DFT results

According to DFT (r2SCAN), Re₃B₄ [P6₃/mmc] has a D_calc of 14.40 g/cm3, an E_hull (compound itself excluded from the hull) of 70 meV per atom, an E_coh per atom of 7.11 eV per atom and a total density of states (TDOS) at E_F of 0.34 per eV per atom.

At the DFT (r2SCAN) level, NbNiAu [P6̄m2] shows an unscreened intraband plasma energy of 5.81 eV, a minimum Drude plasma frequency over polarization directions of 5.13 eV, a lowest volume plasmon energy E_p of 13.04 eV, an absorptance averaged over the solar spectrum in the opaque limit of 38 %, a fraction of daylight transmitted by a 10-nm-thick film of 11 % and a hyperbolic window width of 0.00 eV.

At the DFT (r2SCAN) level, ScGa₃/Si(111) shows an interface energy per unit area of 0.74 J m⁻².

According to r²SCAN+rVV10, cubic TiN(100) deposited on orthorhombic FeB(110) has a work of separation (WoS) of 2.19 J m⁻², a shortest distance across the interface of 2.14 Å and a work function of TiN minus that of FeB of -2.12 eV.

At the r²SCAN+rVV10 level, Ca₂Bi [I4/mmm] (T/K = 600) shows a phonon thermal conductivity (κ_ph) of 1.5 W/m-K, a lattice thermal conductivity without isotope scattering of 1.5 W/m-K, a lattice thermal conductivity of a polycrystal with 100 nm grains of 1.1 W/m-K, a phonon thermal diffusivity of 1.2 mm²/s, a volumetric heat capacity at constant volume of 1.26 MJ/(m³ K) and a mode-heat-capacity-weighted average anharmonic linewidth as a percentage of frequency of 5.2.

At the DFT (r2SCAN) level, MgAgSb [F-43m] shows a minimum silver–antimony bond distance d_min of 2.88 Å and a minimum magnesium–antimony bond distance d_min of 2.88 Å.

According to DFT (r2SCAN), TlMgGaF₆ [Imma] has an electron density-of-states effective mass of 3.4 m_e, an effective density of states in the conduction band at room temperature of 1.6e+20 cm⁻³, a spacing of the two lowest CBs of 0.30 eV, an effective hole mass of 7.6 m_e, a density of states effective mass of holes of 17 m_e and a N_V (300 K) of 1.7e+21 cm⁻³.

According to r²SCAN+rVV10 shifted to the HSE06 gap, K₂CaCdBi₂ [Ibam] has a zero-frequency electronic refractive index of 3.07, an electronic dielectric constant of 9.44, a real refractive index (589 nm) of 4.00, a long-wavelength birefringence of 0.260, a birefringence value (Δn) at λ = 589 nm of 0.473 and a direct absorption onset at α = 1 μm⁻¹ of 1.09 eV.

According to DFT-PBEsol, a freestanding sheet of PtO₂ (in the SnO₂ lattice) has a hole effective mass (harmonic mean over directions) of 3.096 m_e.

At the r²SCAN+U level, Tl₃NiMn₂F₉ [P3̄m1] shows a minimum nickel–fluorine bond distance d_min of 2.03 Å, a minimum manganese–fluorine bond distance d_min of 2.12 Å and a minimum thallium–fluorine bond distance d_min of 2.94 Å.

According to r²SCAN+rVV10, CaY₂Te₄ [Imma] (T/K = 600) has a percentage ratio of third-order to harmonic forces under classical thermal sampling of 28, a 4ph percentage of the scattering rate of heat-carrying modes of 12 and a coherence contribution to lattice thermal conductivity in percent of 10.

At the a learned potential level, a-Al₀.₄₇Si₀.₄Sr₀.₁₃O₁.₂₃N₀.₂₇ shows a mass density ρ_m of 2.996 g/cm3, a number density of atoms of 76.754 atoms/nm³ and a ⟨CN_cation⟩ of 4.536.

According to DFT (r2SCAN), ScGe₂ [Cmcm] has a root mean square displacement (RMSD) of Sc along the crystallographic a axis at 298 K of 0.073 Å, an rms displacement u_rms of Sc along [010] at T = 298 K of 0.078 Å, a 298 K rms displacement ⟨u_c²⟩^(1/2) of scandium atoms of 0.076 Å, a root mean square displacement (RMSD) of Ge along the crystallographic a axis at 298 K of 0.081 Å, an rms displacement u_rms of Ge along [010] at T = 298 K of 0.100 Å and a 298 K rms displacement ⟨u_c²⟩^(1/2) of germanium atoms of 0.078 Å.

At the DFT (r2SCAN) level, KNaBeH4 [P63] shows an electron density-of-states effective mass of 3.1 m_e, an effective density of states in the conduction band at room temperature of 1.3e+20 cm⁻³, a spacing of the two lowest CBs of 0.35 eV, an effective hole mass of 3.0 m_e, a density of states effective mass of holes of 4.3 m_e and a N_V (300 K) of 2.2e+20 cm⁻³.

According to DFT (r2SCAN), BaRh₃Cu₂ [P6/mmm] (remark: metallic, and in good metals electrons carry most of the heat) has a Pugh ratio (K/G) of 2.51, a longitudinal speed of sound of 4.58 km s⁻¹, a transverse wave speed c_T of 2.34 km s⁻¹, a v_m of 2.62 km s⁻¹, a θ_D of 301 K and a minimum lattice thermal conductivity κ_min of 0.77 W/m-K.

According to DFT (r2SCAN), SrCaH4 [Pnma] has an electron density-of-states effective mass of 1.3 m_e, an effective density of states in the conduction band at room temperature of 3.6e+19 cm⁻³, a spacing of the two lowest CBs of 0.00 eV, an effective hole mass of 1.8 m_e, a density of states effective mass of holes of 2.0 m_e and a N_V (300 K) of 7.3e+19 cm⁻³.

According to DFT (r2SCAN), AgPd(BF₄)F₂ [P1] (remark: signs depend on the cell's orientation) has a linear electro-optic coefficient r23 of 4.71 pm/V, a linear electro-optic coefficient r13 of 3.90 pm/V, a linear electro-optic coefficient r52 of 2.54 pm/V, a linear electro-optic coefficient r21 of 1.90 pm/V, a linear electro-optic coefficient r31 of -0.99 pm/V and a linear electro-optic coefficient r41 of 0.96 pm/V.

At the DFT (r2SCAN) level, ScVNi₂Sn₂ [Pmn2₁] shows a hole effective mass along the a axis of 0.84 m_e, a hole effective mass along [001] of 1.7 m_e and a m_h* (∥ b) of 6.6 m_e.

At the r²SCAN+U level, RbAg2FeF8 [P-1] shows a ⟨μ_spin(Ag)⟩ including induced moments of 1 μB and a ⟨μ_spin(Fe)⟩ including induced moments of 5 μB.

According to HSE06 + spin-orbit coupling, electrons in TlHgAsS3 [Cmce] has a thermopower at 900 K for a doping level of 1e+18 cm⁻³ of -610 μV/K, a thermopower at 900 K for a doping level of 1e+19 cm⁻³ of -414 μV/K and a thermopower at 900 K for a doping level of 1e+20 cm⁻³ of -234 μV/K.

According to HSE06 + spin-orbit coupling, ScIrSi [Pnma] has a Seebeck coefficient S of the undoped material at room temperature of 11 μV/K, a Seebeck coefficient S of the undoped material at 600 K of 9 μV/K and a Seebeck coefficient S of the undoped material at 900 K of 2 μV/K.

At the r²SCAN+U level, Ba₂Fe₂O₅ [P4/mmm] shows a shear modulus of 58.9 GPa, an E of 153 GPa, a negative ratio of transverse to axial strain of 0.30, a D_calc of 6.00 g/cm3, a hydrostatic bulk modulus of 125 GPa and an A_U of 1.8.

When HoFeO3 (Pnma) is measured, the ordered moment is 7.5 μB (for Ho, 1.25 K, neutron powder diffraction) and the saturation magnetisation is 0.0091 T (orthoferrite, weak net moment). At the DFT (r2SCAN) level, HoFeO3 [Pnma] (remark: 4f moments left out) shows a largest site-resolved magnetic moment of 3.80 μB, a net magnetization of 0.00 T and an energy advantage of parallel spin alignment over the best alternative arrangement of -280 meV per magnetic atom.

At the hybrid DFT (HSE06) level, GeBi₂SeTe₃ [R3m] ((112̄0)-plane biaxial strain: +1.2%) shows a theoretical band gap of 0.29 eV.

According to r²SCAN+rVV10, La₂AlSe [Cmcm] has a real dielectric function ε_1(633 nm) of 0.19 and an imaginary part of the dielectric function at 633 nm of 11.

According to r²SCAN+rVV10, C₇H₅CuN₅O₃ [P1̄] has an electron density-of-states effective mass of 24 m_e, an effective density of states in the conduction band at room temperature of 3e+21 cm⁻³, a spacing of the two lowest conduction bands in the spin channel of the CBM of 1.03 eV, an effective hole mass of 9.1 m_e, a density of states effective mass of holes of 6.3 m_e and a N_V (300 K) of 3.9e+20 cm⁻³.

At the DFT (r2SCAN) level, Ag₂Au₃ [I4/mmm] shows a ρ × λ (worst axis) of 12.2 ×10⁻¹⁶ Ω m².

At the r²SCAN+rVV10 level, C₁₂H₁₆Cl₂CuN₄O₈ [P1̄] shows a ΔE to next VB (same spin) of 1.03 eV and a separation of the valence-band edges of the two spin channels of 0.73 eV.

At the DFT (r2SCAN) level, ZrV₂CuN [P4/mmm] (in the ZrTi₂CuN lattice) shows a density of states within about 0.2 eV of the Fermi energy of 0.711 states/eV per atom.

At the MACE-MPA-0 (machine-learned potential) level, VCrIr₃Co₃ [P6̄m2] shows a frequency of the lowest Γ-point optical mode (negative values denote imaginary frequencies) of 98.16 cm-1.

Experimentally, Al2SiO5 (Pnma) has a band gap of 9.1 eV (single crystal, XPS valence edge plus core-level electron energy loss onset). At the hybrid DFT (HSE06) level, Al₂SiO₅ [C2/m] shows a theoretical band gap of 6.67 eV.

According to DFT (r2SCAN), monoclinic LaPO₄ (T/K = 300) has a median mean free path of heat carriers of 20 nm, a median v_g of heat-carrying phonons of 2.7 km s⁻¹ and a median lifetime of heat-carrying phonons of 6.3 ps.